cesium lead chloride (110) (Pm-3m) deposited on tin dioxide (100) (P4_2/mnm) was studied in r²SCAN+rVV10 with HSE06 band edges, where its valence band offset ΔEv (positive if lower in SnO2) equals 2.81 eV and its conduction band offset ΔEc (positive if lower in SnO2) equals 1.51 eV.

Within r²SCAN+rVV10, Au(AsF6)2 (space group P-1) is found to have a DOS effective mass md* of the conduction band of 25 m0, a Nc at 300 K of 3.2e+21 cm⁻³, an energy distance to the next-lowest conduction band with the same spin orientation of 1.98 eV, an effective hole mass for density of states calculations of 23 m0, a hole effective density of states (Nv) at 300 K of 2.8e+21 cm⁻³ and a spacing between the uppermost valence band and the next one of like spin of 0.33 eV.

Within r2SCAN, W2MoGeSi5 (space group I4mm) is found to have a V/N of 13.7 A^3/atom.

CH2N4 (space group P1) (at 6 GPa) was studied in HSE06+D3(BJ), where its lowest optical phonon frequency at Γ (imaginary shown as negative) equals 148.8 1/cm.

Hole carriers in ZnGa2Te3S (space group P1) was studied in HSE06 + SOC, where its (PF/τ)_max (300 K, abs(S) ≥ 100 μV/K) equals 4.5 ×10¹⁰ W/(m K² s) and its (PF/τ)_max (600 K, abs(S) ≥ 100 μV/K) equals 29 ×10¹⁰ W/(m K² s).

The (001) surface of Y4Al2O9 (space group P21/c) (ending in O over O and Y, from the bulk band edges) was studied in r2SCAN, where its surface ionization potential equals 6.43 eV.

Within r2SCAN, Ti2FeCoAl8 (space group I4/mmm) (on the lattice of Mn2FeCoAl8) is found to have an average DOS within approximately ±0.4 eV of the Fermi level of 0.415 states/eV per atom, a spin polarization P close to the Fermi level of 14.07 % and a maximum spin magnetic moment on a single atom of 1.065 μB.

AuCl3 (space group P21/c) (+1.5% shear strain between [001] and [010]) was studied in HSE06+D3(BJ), where its absorption edge at α = 10 μm⁻¹ equals 2.816 eV, its optical reflectance for 589 nm light equals 16.78 %, its refractive index n (λ = 589 nm) equals 2.388, its extinction coefficient at 589 nm equals 0.000, its refractive index n (λ = 193 nm) equals 0.914 and its extinction coefficient at 193 nm equals 0.224.

Within PBEsol, Sr2CdO3 (space group Immm) is found to have a V/N of 15.4 A^3/atom.

Within HSE06, Pt3Pd3Ag3CdIn2 (space group Cmm2) is found to have an average DOS within approximately ±0.4 eV of the Fermi level of 0.227 states/eV per atom.

Hole carriers in Nb3S5 (space group P1) was studied in r²SCAN + SOC (remark: The undoped crystal's own electrons and holes change the coefficient by 10 μV/K or more up to 10²⁰ per cm³ at 300 K, up to 10²⁰ at 600 K and up to 10²¹ at 900 K, and the second set's often at heavier doping and lower temperature too. Those values hang on the overlap, and on giving electrons and holes the same relaxation time. r2SCAN can close a real gap. HSE06 gives these bands no gap), where its S (600 K, doping 1e+18 cm⁻³) equals 24 uV/K, its S (600 K, doping 1e+19 cm⁻³) equals 27 uV/K, its S (600 K, doping 1e+20 cm⁻³) equals 56 uV/K and its S (600 K, doping 1e+21 cm⁻³) equals 63 uV/K.

Within LC-ωPBE, YTlSSe (space group P-6m2) (-2.4% uniaxial strain along [0001]) is found to have a calculated minimum vertical band gap of 7.304 eV, a strain energy per atom of 3.640 meV atom⁻¹ and an applied uniaxial stress (σ > 0 for tension) of -1.754 GPa.

Within HSE06, Nb3N2 (space group R-3c) is found to have a magnetic moment of 0.00 μB/atom.

Within derived from the RPA on the spins' coupling (on r²SCAN+U's orbitals), Sr2CuF6 (space group Cmce) (remark: too small to rank the orders) is found to have a RPA stabilization energy of the lowest antiferro- or ferrimagnetic order over FM of 0.0 meV per magnetic atom.

Within r²SCAN+rVV10, CsHgRhCl6 (space group P312) is found to have an energy above hull (E_hull) of 52 meV atom⁻¹, an E_coh of 2.90 eV per atom, a D_calc of 3.80 g cm⁻³ and a DFT+SOC formation energy of -1.205 eV per atom.

Se (space group C222_1) was studied in HSE06 + SOC, where its electrical conductivity per relaxation time σ/τ of the undoped material at 900 K equals 5.4e-05 ×10¹⁸ per Ω m s.

Within HSE06, Lu4C3 (space group I-43d) is found to have a V/N of 15.9 A^3/atom.

Within r²SCAN+U+rVV10, CsTlMnBr4 (space group P2_1/m) is found to have a mean net atomic charge of Cs from Bader analysis of 0.86 e, a mean net atomic charge of Tl from Bader analysis of 0.70 e, a mean net atomic charge of Mn from Bader analysis of 1.27 e and a mean net atomic charge of Br from Bader analysis of -0.71 e.

Within r2SCAN, CsNdNb2O7 (space group Pmc21) is found to have a V/N of 15.3 A^3/atom. In experiments on it, the volume is 15.13 Å³/atom (diffraction).

Within r²SCAN+U shifted to the HSE06 gap, YFeF6 (space group Fm-3m) is found to have a long-wavelength refractive index of 1.42, an optical dielectric constant of 2.02, a refractive index n (λ = 589 nm) of 1.43, an Abbe no. of 53, a direct absorption edge (α = 1 μm⁻¹) of 5.74 eV and a calculated offset of the absorption onset above the band gap of 0.05 eV.

Y3Pd2CuAl3 (space group P-62m) was studied in r2SCAN, where its N(EF) equals 0.50 per eV per atom.

Within r2SCAN, Sr2Pt4Zn3Ga (space group P-4m2) is found to have a mean net atomic charge of Sr from Bader analysis of 1.44 e, a mean net atomic charge of Pt from Bader analysis of -1.12 e, a mean net atomic charge of Zn from Bader analysis of 0.36 e and a mean net atomic charge of Ga from Bader analysis of 0.51 e.

C6N6O3 (space group P6_3/m) (at 4 GPa) was studied in LDA, where its V/N equals 10.2 A^3/atom.

Ba2AgIn (space group P2_1/m) was studied in r2SCAN, where its plasma frequency ωp equals 1.03 eV, its vF,rms equals 2.85 ×10⁵ m/s, its ρλ equals 154 ×10⁻¹⁶ Ω m², its minimum plasma frequency equals 0.59 eV, its largest principal plasma frequency equals 1.42 eV and its ρλ product along the best axis equals 89.1 ×10⁻¹⁶ Ω m².